Simulation summary

Compound & Symmetry & System & Theory & Result & lab value \\
\hline
tetragonal Ta2Ge & I4/mcm, No. 140 & - & r2SCAN & lowest q = 0 optical phonon frequency ν_opt (minus sign if imaginary) 68.19 1/cm; direction-averaged CLTE at 300 K 6.632 10⁻⁶/K; average Grüneisen parameter at 300 K 1.798; C_p at 300 K 72.57 J/(mol K); entropy at 298.15 K 103.89 J/(mol K) & - \\
K2S & Fm-3m & - & PBEsol & lowest q = 0 optical phonon frequency ν_opt (minus sign if imaginary) 128.9 1/cm; direction-averaged CLTE at 300 K 26.00 10⁻⁶/K; average Grüneisen parameter at 300 K 1.321; C_p at 300 K 74.52 J/(mol K); entropy at 298.15 K 117.51 J/(mol K) & heat capacity = 74.68 J/(mol K) (298.15 K) \\
orthorhombic AuRbS & Cmcm, No. 63 & - & PET-OMAD-S (machine-learned potential) & lowest q = 0 optical phonon frequency ν_opt (minus sign if imaginary) 28.52 1/cm; direction-averaged CLTE at 300 K 29.51 10⁻⁶/K; average Grüneisen parameter at 300 K 0.932; C_p at 300 K 72.90 J/(mol K); entropy at 298.15 K 142.11 J/(mol K) & - \\
AlNbO4 & P2/c & - & PET-OMAD-S (machine-learned potential) & lowest q = 0 optical phonon frequency ν_opt (minus sign if imaginary) 149.0 1/cm; direction-averaged CLTE at 300 K 5.447 10⁻⁶/K; average Grüneisen parameter at 300 K 1.089; C_p at 300 K 107.40 J/(mol K); entropy at 298.15 K 88.14 J/(mol K) & AlNbO4 (C2/m): heat capacity = 98.88 J/(mol K) (polycrystal, 273 K, DSC) \\
cubic HgSr2Ge & Fm-3m, No. 225 & - & r2SCAN & lowest q = 0 optical phonon frequency ν_opt (minus sign if imaginary) 57.60 1/cm; direction-averaged CLTE at 300 K 17.96 10⁻⁶/K; average Grüneisen parameter at 300 K 1.479; C_p at 300 K 100.40 J/(mol K); entropy at 298.15 K 194.48 J/(mol K) & - \\
orthorhombic GeSi5C6 & Pmm2, No. 25 & - & PET-OMAD-S (machine-learned potential) & lowest q = 0 optical phonon frequency ν_opt (minus sign if imaginary) 166.9 1/cm; direction-averaged CLTE at 300 K 2.518 10⁻⁶/K; average Grüneisen parameter at 300 K 0.701; C_p at 300 K 171.2 J/(mol K); entropy at 298.15 K 119.71 J/(mol K) & - \\
trigonal Sr2BaTe3 & P-3m1, No. 164 & - & r2SCAN & lowest q = 0 optical phonon frequency ν_opt (minus sign if imaginary) 58.96 1/cm; direction-averaged CLTE at 300 K 14.63 10⁻⁶/K; CTE perpendicular to c at 300 K 14.61 10⁻⁶/K; linear expansion coefficient α_∥c at 300 K 14.68 10⁻⁶/K; average Grüneisen parameter at 300 K 1.434; C_p at 300 K 149.94 J/(mol K) & - \\
TaTiC2 & Pmmn & - & r2SCAN & lowest q = 0 optical phonon frequency ν_opt (minus sign if imaginary) 116.0 1/cm; direction-averaged CLTE at 300 K 5.589 10⁻⁶/K; average Grüneisen parameter at 300 K 1.782; C_p at 300 K 72.80 J/(mol K); entropy at 298.15 K 66.84 J/(mol K) & - \\
cubic nickel monoaluminide (NiAl) & P213, No. 198 & - & PBEsol & lowest q = 0 optical phonon frequency ν_opt (minus sign if imaginary) 158.5 1/cm; direction-averaged CLTE at 300 K 10.35 10⁻⁶/K; average Grüneisen parameter at 300 K 1.688; C_p at 300 K 44.90 J/(mol K); entropy at 298.15 K 47.62 J/(mol K) & NiAl (Pm-3m): linear thermal expansion coefficient = 14.5 10⁻⁶/K (mean up to 600 C), heat capacity = 45.9 J/(mol K) (300 K); NiAl (cubic, Pm-3m): standard entropy = 54.1 J/(mol K) (298 K) \\
tetragonal PbCdAs2 & P-4m2, No. 115 & - & r2SCAN & lowest q = 0 optical phonon frequency ν_opt (minus sign if imaginary) 37.26 1/cm; direction-averaged CLTE at 300 K 5.460 10⁻⁶/K; average Grüneisen parameter at 300 K 0.603; C_p at 300 K 96.84 J/(mol K); entropy at 298.15 K 174.28 J/(mol K) & - \\
orthorhombic tantalum diboride (TaB2) & Pmmn, No. 59 & - & PET-OMAD-S (machine-learned potential) & lowest q = 0 optical phonon frequency ν_opt (minus sign if imaginary) 156.1 1/cm; direction-averaged CLTE at 300 K 5.114 10⁻⁶/K; average Grüneisen parameter at 300 K 1.304; C_p at 300 K 51.63 J/(mol K); entropy at 298.15 K 47.70 J/(mol K) & TaB2 (AlB2 type, P6/mmm): heat capacity = 48.12 J/(mol K); TaB2 (P6/mmm): linear thermal expansion coefficient = 8.2 10⁻⁶/K, standard entropy = 44.4 J/(mol K) (298 K) \\
orthorhombic ruthenium monoboride (RuB) & Immm, No. 71 & - & PBEsol & lowest q = 0 optical phonon frequency ν_opt (minus sign if imaginary) 205.3 1/cm; direction-averaged CLTE at 300 K 5.244 10⁻⁶/K; average Grüneisen parameter at 300 K 1.596; C_p at 300 K 37.30 J/(mol K); entropy at 298.15 K 33.54 J/(mol K) & - \\
WC-type NbN & P-6m2 & at 5 GPa & PET-OMAD-S (machine-learned potential) & lowest q = 0 optical phonon frequency ν_opt (minus sign if imaginary) 520.0 1/cm; direction-averaged CLTE at 300 K 5.226 10⁻⁶/K; CTE perpendicular to c at 300 K 6.018 10⁻⁶/K; linear expansion coefficient α_∥c at 300 K 3.642 10⁻⁶/K; average Grüneisen parameter at 300 K 1.693; C_p at 300 K 37.34 J/(mol K) & NbN (cubic, Fm-3m) at ambient pressure: linear thermal expansion coefficient = 10.1 10⁻⁶/K (293 to 1273 K); NbN (phase not stated) at ambient pressure: linear thermal expansion coefficient = 10.1 10⁻⁶/K (293 to 543 K), heat capacity = 38.99 J/(mol K) (298.15 K) \\
tetragonal PdHf2 & I4/mmm, No. 139 & - & PBEsol & lowest q = 0 optical phonon frequency ν_opt (minus sign if imaginary) 115.9 1/cm; direction-averaged CLTE at 300 K 9.654 10⁻⁶/K; average Grüneisen parameter at 300 K 1.969; C_p at 300 K 75.48 J/(mol K); entropy at 298.15 K 127.14 J/(mol K) & - \\
cubic RhNb3 & Fm-3m, No. 225 & - & PBEsol & lowest q = 0 optical phonon frequency ν_opt (minus sign if imaginary) 172.3 1/cm; direction-averaged CLTE at 300 K 6.790 10⁻⁶/K; average Grüneisen parameter at 300 K 1.806; C_p at 300 K 96.96 J/(mol K); entropy at 298.15 K 127.24 J/(mol K) & - \\
ZrAu2 & I4/mmm & - & PBEsol & lowest q = 0 optical phonon frequency ν_opt (minus sign if imaginary) 106.5 1/cm; direction-averaged CLTE at 300 K 10.22 10⁻⁶/K; CTE perpendicular to c at 300 K 10.77 10⁻⁶/K; linear expansion coefficient α_∥c at 300 K 9.138 10⁻⁶/K; average Grüneisen parameter at 300 K 2.287; C_p at 300 K 75.21 J/(mol K) & - \\
tetragonal Hg3BeTe4 & I-42m, No. 121 & - & PBEsol & lowest q = 0 optical phonon frequency ν_opt (minus sign if imaginary) 24.53 1/cm; direction-averaged CLTE at 300 K 6.774 10⁻⁶/K; average Grüneisen parameter at 300 K 0.733; C_p at 300 K 190.08 J/(mol K); entropy at 298.15 K 372.40 J/(mol K) & - \\
FeB-type titanium monosilicide (TiSi) & Pnma, No. 62 & - & PBEsol & lowest q = 0 optical phonon frequency ν_opt (minus sign if imaginary) 170.7 1/cm; direction-averaged CLTE at 300 K 7.658 10⁻⁶/K; average Grüneisen parameter at 300 K 1.473; C_p at 300 K 42.70 J/(mol K); entropy at 298.15 K 39.76 J/(mol K) & linear thermal expansion coefficient = 8.8 10⁻⁶/K (293 to 643 K), heat capacity = 45.4 J/(mol K) (298 K), standard entropy = 48.953 J/(mol K) (298 K) \\
D019 Mg3Y & - & - & r2SCAN & lowest q = 0 optical phonon frequency ν_opt (minus sign if imaginary) 65.70 1/cm; direction-averaged CLTE at 300 K 15.70 10⁻⁶/K; CTE perpendicular to c at 300 K 14.58 10⁻⁶/K; linear expansion coefficient α_∥c at 300 K 17.95 10⁻⁶/K; average Grüneisen parameter at 300 K 1.273; C_p at 300 K 97.72 J/(mol K) & - \\
orthorhombic MoNb & Cmmm, No. 65 & - & PET-OMAD-S (machine-learned potential) & lowest q = 0 optical phonon frequency ν_opt (minus sign if imaginary) 173.8 1/cm; direction-averaged CLTE at 300 K 6.009 10⁻⁶/K; average Grüneisen parameter at 300 K 1.529; C_p at 300 K 47.24 J/(mol K); entropy at 298.15 K 61.44 J/(mol K) & - \\
ScGe2NbO6 & Amm2 & - & r2SCAN & lowest q = 0 optical phonon frequency ν_opt (minus sign if imaginary) 99.77 1/cm; direction-averaged CLTE at 300 K 4.766 10⁻⁶/K; average Grüneisen parameter at 300 K 0.533; C_p at 300 K 196.5 J/(mol K); entropy at 298.15 K 212.6 J/(mol K) & - \\
tetragonal RhW & P4/mmm, No. 123 & - & PET-OMAD-S (machine-learned potential) & lowest q = 0 optical phonon frequency ν_opt (minus sign if imaginary) 136.4 1/cm; direction-averaged CLTE at 300 K 7.935 10⁻⁶/K; CTE perpendicular to c at 300 K 8.096 10⁻⁶/K; linear expansion coefficient α_∥c at 300 K 7.614 10⁻⁶/K; average Grüneisen parameter at 300 K 2.380; C_p at 300 K 48.42 J/(mol K) & - \\
orthorhombic MgCa2SbAs & Cmc21, No. 36 & - & r2SCAN & lowest q = 0 optical phonon frequency ν_opt (minus sign if imaginary) 73.60 1/cm; direction-averaged CLTE at 300 K 16.01 10⁻⁶/K; average Grüneisen parameter at 300 K 1.383; C_p at 300 K 120.40 J/(mol K); entropy at 298.15 K 176.75 J/(mol K) & - \\
tetragonal TaW3 & P4/mmm, No. 123 & - & PBEsol & lowest q = 0 optical phonon frequency ν_opt (minus sign if imaginary) 146.8 1/cm; direction-averaged CLTE at 300 K 4.512 10⁻⁶/K; average Grüneisen parameter at 300 K 1.625; C_p at 300 K 96.52 J/(mol K); entropy at 298.15 K 132.32 J/(mol K) & - \\